PBE0-1/3 predicts that ordered CdSe0.2Te0.8 [I-4, No. 82] has a calculated minimum direct band gap of 2.550 eV. In experiments on CdSe0.2Te0.8 (alloy, F-43m), the band gap is 1.43 eV (photoluminescence).

optPBE-vdW gives a slab model of the (010) surface of thallium cadmium antimonide (TlCdSb) (approximately 10 Å thick) a calculated minimum direct band gap of 0.485 eV.

HISS predicts that indium gallium nitride (In4Ga3N7) [R3m, No. 160] has a calculated minimum direct band gap of 1.745 eV.